B15 Gd2 K7 O30 Sr1 (R32, No. 155) | DFT-r2SCAN | first-neighbor distance r(B–O): 1.33 angstrom | first-neighbor distance r(Gd–O): 2.24 angstrom | first-neighbor distance r(Sr–O): 2.54 angstrom | first-neighbor distance r(K–O): 2.76 angstrom
Ge1 Pd3 Sr2(10-11) surface (R-3m, No. 166), outermost layer Pd, subsurface Sr | DFT-r2SCAN | work function: 2.9 eV
Al1 Se1 Si1 (R-3m, No. 166) | r2SCAN+rVV10 | m*_DOS (electrons): 1.6 m_e | 300 K effective density of conduction-band states NC: 5.3e+19 cm^-3 | energy separation to the next conduction band: 0.33 eV | hole eff. mass: 0.47 m_e | valence-band density-of-states effective mass: 1.0 m_e | VB effective density of states at room temperature: 2.5e+19 cm^-3
gallium monophosphide (GaP) | DFT-HSE06 | largest eigenvalue of the κl tensor at room temperature (HSE06 + BTE): 106.43 W/m-K | increase in lattice thermal conductivity on isotopic purification at room temperature (HSE06): 11.2 %
Ca2 Cl7 Cs2 Rb1 (I4/mmm, No. 139) | r2SCAN+rVV10 shifted to the HSE06 gap | n∞: 1.62 | optical dielectric constant: 2.63 | refractive index at 589 nm: 1.64 | long-wavelength birefringence: 0.005 | Δn at 589 nm: 0.005 | Abbe number Vd: 47
Ir3 La1 (R-3m, No. 166) | SCAN | a: 5.359 angstrom | length of lattice vector c: 26.281 angstrom [experimental value: a = 5.32, c = 26.34 Å (rhombohedral PuNi3 type, hexagonal setting, diffraction)]
InGa6As5Sb2 (Imm2), -1% biaxial strain in the (001) plane | HSEsol | calculated Eg (direct): 0.601 eV | strain energy per atom: 1.748 meV atom⁻¹ | mean in-plane stress σ∥ (positive = tensile): -1.153 GPa
Ga1 P1 S1 Se3 (P1, No. 1) | r2SCAN+rVV10 (remark: without LO-TO splitting) | maximum zone-center phonon frequency (no LO-TO splitting): 510 cm⁻¹
ordered CdTe0.25Se0.75(2 1 0) surface (P-43m, No. 215), outermost layer Se (out of TeSe), subsurface Cd, a half-occupied layer of Se and Cd, from the bulk band edges | DFT-HSE06 | E_vac − E_CBM: 5.3 eV
monoclinic distrontium silicate, interstitial H (H_{i}) | DFT-HSE06 | (1+/1−) level relative to the valence band maximum: 4.30 eV | (1+/1−) level's depth below the conduction band minimum: 2.04 eV
Ba3 In7 Sn4 (C2/m, No. 12) | DFT-r2SCAN | average Bader volume per Ba atom: 29.4 Å3 | average Bader volume per In atom: 29.7 Å3 | average Bader volume per Sn atom: 34.9 Å3
Zn3HfPN5 (Cm) | r2SCAN+rVV10 | energy above the lowest-energy combination of other phases: 19 meV atom⁻¹
Al3 Mn1 Ni2 Y3 (P-62m, No. 189) | DFT-r2SCAN | magnetic moment per atom: 0.4 Bohr magnetons per atom
Br6 In2 Na1 Pb1 (R3, No. 146) | r2SCAN+rVV10 shifted to the HSE06 gap | calculated optical absorption onset relative to Eg: 0.24 eV | optical absorption edge at 10 μm⁻¹ (direct transitions only): 0.79 eV | direct contribution to the absorption coefficient at 589 nm: 2.9 per μm | theoretical maximum power conversion efficiency of a 0.5 μm thick solar cell from direct absorption: 7.4 %
CaSnSiO5 (C2/c) | r2SCANh | calculated direct gap Eg^dir: 5.33 eV | calculated fundamental gap including spin–orbit effects: 5.24 eV | density ρ: 4.55 g/cm3 | energy above the lowest-energy combination of other phases: -4 meV atom⁻¹ [experimental value: density 4.3 g/cm³ (malayaite)]
Hf1 La2 O6 Sr1 (R3, No. 146) | DFT-r2SCAN | m*_DOS (electrons): 0.68 m_e | 300 K effective density of conduction-band states NC: 1.4e+19 cm^-3 | energy separation to the next conduction band: 0.50 eV | hole eff. mass: 3.1 m_e | valence-band density-of-states effective mass: 9.0 m_e | VB effective density of states at room temperature: 6.8e+20 cm^-3